First-principles data

Compound & Space group & expt. & Theory & Result \\
\hline
TiBa$_{2}$Se$_{5}$ & P2$_{1}$/c & - & r²SCAN+rVV10 & first-order pressure coefficient of the electronic gap -25.6 meV/GPa; calculated ∂E$_{g}$/∂(ln V) 0.99 eV; calculated derivative of the smallest direct gap with respect to ln V 1.06 eV; inverse volume compressibility 38.8 GPa \\
ScNaCl$_{4}$ & Pbcn & - & r²SCAN+rVV10 & first-order pressure coefficient of the electronic gap -22.5 meV/GPa; calculated ∂E$_{g}$/∂(ln V) 0.52 eV; calculated derivative of the smallest direct gap with respect to ln V 0.27 eV; inverse volume compressibility 23.0 GPa \\
(H$_{3}$O)HSO$_{4}$ (hydronium bisulfate) & P2$_{1}$/c & - & r²SCAN+rVV10 & first-order pressure coefficient of the electronic gap 100 meV/GPa; calculated ∂E$_{g}$/∂(ln V) -2.05 eV; calculated derivative of the smallest direct gap with respect to ln V -2.05 eV; inverse volume compressibility 20.5 GPa \\
Ta$_{3}$Y$_{7}$O$_{18}$ & P$\bar{1}$ & - & r²SCAN & first-order pressure coefficient of the electronic gap -3.8 meV/GPa; calculated ∂E$_{g}$/∂(ln V) 0.65 eV; calculated derivative of the smallest direct gap with respect to ln V -1.38 eV; inverse volume compressibility 170 GPa \\
Ru$_{2}$CaBa$_{3}$O$_{9}$ & P$\bar{3}$m1 & - & r²SCAN & first-order pressure coefficient of the electronic gap -6.5 meV/GPa; calculated ∂E$_{g}$/∂(ln V) 0.87 eV; calculated derivative of the smallest direct gap with respect to ln V 0.68 eV; slope of ln(magnetic moment) vs. ln(volume) 0.47; inverse volume compressibility 132 GPa \\
TiS$_{2}$ (titanium(IV) sulfide) & I4/m & TiS2 (P-3m1): bulk modulus 45.9 GPa (by x-ray diffraction under pressure) & r²SCAN & first-order pressure coefficient of the electronic gap -68.1 meV/GPa; calculated ∂E$_{g}$/∂(ln V) 3.13 eV; calculated derivative of the smallest direct gap with respect to ln V 3.20 eV; inverse volume compressibility 46.0 GPa \\
Sr(PF$_{6}$)$_{2}$ (strontium hexafluorophosphate) & P$\bar{4}$m2 & - & r²SCAN+rVV10 & first-order pressure coefficient of the electronic gap 43.6 meV/GPa; calculated ∂E$_{g}$/∂(ln V) -0.77 eV; calculated derivative of the smallest direct gap with respect to ln V -0.76 eV; inverse volume compressibility 17.7 GPa \\
NiCr$_{2}$B$_{2}$ & Immm & - & r²SCAN & first-order pressure coefficient of the electronic gap 8.9 meV/GPa; calculated ∂E$_{g}$/∂(ln V) -1.90 eV; calculated derivative of the smallest direct gap with respect to ln V 1.93 eV; slope of ln(magnetic moment) vs. ln(volume) 2.26; inverse volume compressibility 212 GPa \\